{"formula": "Mg₂VNi₃Sb₃", "sg": "Cc", "xc": "r²SCAN", "electron mass (at 2° from [101]) [m_e]": 2.3, "electron mass (along b) [m_e]": 2.5, "electron mass (at 2° from [10−1]) [m_e]": 2.6}
{"formula": "Sr₃In₂P₄", "sg": "Pnnm", "case": "missing In atom (VIn)", "xc": "r2SCAN+rVV10 with HSE06 band edges", "emission width at 300 K (hole capture at charge -3) [eV]": 0.27}
{"formula": "amorphous Ga29Ge29In29Zn13 oxide", "xc": "r²SCAN", "remark": "a learned potential made the glass", "static dielectric constant": 10.8}
{"formula": "Hf₂TlN", "sg": "P6₃/mmc", "xc": "r²SCAN", "density of states within about 0.2 eV of the Fermi level [states/eV per atom]": 0.384}
{"formula": "BaAuZn₂Ga", "sg": "I4mm", "xc": "PBEsol", "density of states within about 0.2 eV of the Fermi level [states/eV per atom]": 0.549, "shear modulus (Hill average) [GPa]": 14.38, "Young's modulus (Hill average) [GPa]": 40.10, "elastic constant C11 [GPa]": 108.8, "elastic constant C12 [GPa]": 22.67, "elastic constant C13 [GPa]": 55.08}
{"formula": "berndtite (SnS₂)", "sg": "P-3m1", "case": "structure relaxed with r2SCAN+rVV10", "measured": "band gap = 2.3 eV (hexagonal)", "xc": "QSGW with the vertex", "computed band gap [eV]": 2.71}
{"formula": "SnSbSe₂I", "sg": "P321", "xc": "r2SCAN+rVV10", "barrier to sliding [meV/Å²]": 0.53, "barrier to sliding, at the harder gap if there are two [meV/Å²]": 1.04}
{"formula": "Zr₂MnGa₂", "sg": "P4/mbm", "xc": "r²SCAN", "states at the Fermi level [per eV per atom]": 0.87}
{"formula": "Ca₂Ag₇Zn", "sg": "P-4m2", "xc": "r²SCAN", "resistivity times mean free path along worst axis [×10⁻¹⁶ Ω m²]": 16.6}
{"formula": "CuZnGaP₂", "sg": "P-4m2", "case": "temperature: 300", "xc": "Boltzmann equation in PET-MAD, on a structure that the potential relaxed and DFT didn't", "share of the lattice thermal conductivity that is tunnelling between modes at 300 K by the Boltzmann equation in a learned potential [%]": 5.45, "share of the heat-carrying phonons' scattering that is by four-phonon collisions at 300 K by the Boltzmann equation in a learned potential [%]": 18.7, "free path beyond which half of the heat is carried at 300 K by the Boltzmann equation in a learned potential [nm]": 11.8, "lattice thermal conductivity along a at 300 K by the Boltzmann equation in a learned potential [W/(m K)]": 2.56, "lattice thermal conductivity along b at 300 K by the Boltzmann equation in a learned potential [W/(m K)]": 2.56, "lattice thermal conductivity along c at 300 K by the Boltzmann equation in a learned potential [W/(m K)]": 2.18}
{"formula": "Y₄CoGa₁₂", "sg": "Im-3m", "xc": "r²SCAN", "remark": "metallic, and in good metals electrons carry most of the heat", "bulk over shear modulus": 1.45, "longitudinal sound speed [km/s]": 4.97, "transverse sound speed [km/s]": 2.98, "mean sound speed [km/s]": 3.30, "Debye temperature [K]": 374, "minimum lattice thermal conductivity [W/(m K)]": 0.88}
{"formula": "Pb₂GeTeSe₂", "sg": "P3m1", "xc": "r2SCAN+rVV10", "volume [Å³ per atom]": 28.4}
{"formula": "ZnXe₇I₈F₅₆", "sg": "C2/m", "xc": "HSE06", "computed band gap [eV]": 4.85}
{"formula": "K₂Ba(CO₃)₂", "sg": "R-3m", "xc": "r2SCAN with spin–orbit coupling", "r2SCAN gap with the coupling [eV]": 3.83}
{"formula": "cubic diamond (C)", "case": "Ge at a substitutional site (GeC)", "xc": "HSE06", "remark": "shallow levels aren't counted", "only stable charge [e]": 0}
{"formula": "EuPdTl₂", "sg": "Cmcm", "case": "(010) surface plane, outermost layer Eu, subsurface 2 Tl", "xc": "r²SCAN", "work function [eV]": 3.03}
{"formula": "FeSbSe", "sg": "P21/c", "case": "Sb vacancy, in the growth that favours it most", "xc": "r2SCAN with HSE06 band edges", "remark": "further charges may be stable", "formation energy with Fermi level in mid gap [eV]": 1.65}
{"formula": "BaRhIrSn2", "sg": "P4/nmm", "case": "(100) surface, 6.9 Å film", "xc": "PBEsol", "work function [eV]": 3.64}
{"formula": "VCu₅Al₂", "sg": "P4/mmm", "xc": "r²SCAN", "resistivity times mean free path along worst axis [×10⁻¹⁶ Ω m²]": 33.5}
{"formula": "hexagonal La₂O₃", "case": "shear strain of +5.4% between the [11-20] and [1-100] directions", "measured": "unstrained La2O3 (P-3m1): band gap = 5.4 eV (single crystal, optical absorption edge)", "xc": "r2SCANh", "computed band gap [eV]": 4.99}
{"formula": "Zr₄InAl", "sg": "P-6m2", "xc": "PBEsol", "lowest optical phonon at the zone centre (negative if imaginary) [cm⁻¹]": 76.40, "resistivity from phonons at 300 K (in the basal plane) [μΩ cm]": 98.71, "resistivity from phonons at 300 K (along c) [μΩ cm]": 44.59, "electron-phonon coupling constant λ": 0.765, "electrons' mean free path at 300 K [nm]": 1.971}
{"formula": "PdIn2", "sg": "I4/mcm", "xc": "r²SCAN", "field gradient Vzz (Pd) [×10²¹ V/m²]": -5.45, "field gradient's asymmetry (Pd)": 0.00, "quadrupole coupling size (Pd) [MHz]": 87.0, "highest NQR line (Pd) [MHz]": 26.1, "field gradient Vzz (In) [×10²¹ V/m²]": -11.6, "field gradient's asymmetry (In)": 0.49}
{"formula": "Hg3CdTe4", "sg": "P-43m", "xc": "r2SCAN+rVV10", "nearest neighbours (Cd–Te) [Å]": 2.82, "nearest neighbours (Hg–Te) [Å]": 2.83}
{"formula": "TiMnFe4", "sg": "F-43m", "xc": "rSCAN", "remark": "doubtful", "density of states within about 0.2 eV of the Fermi level [states/eV per atom]": 0.508, "spin polarisation near the Fermi level [%]": 35.29, "largest spin moment on one atom [μB]": 3.629}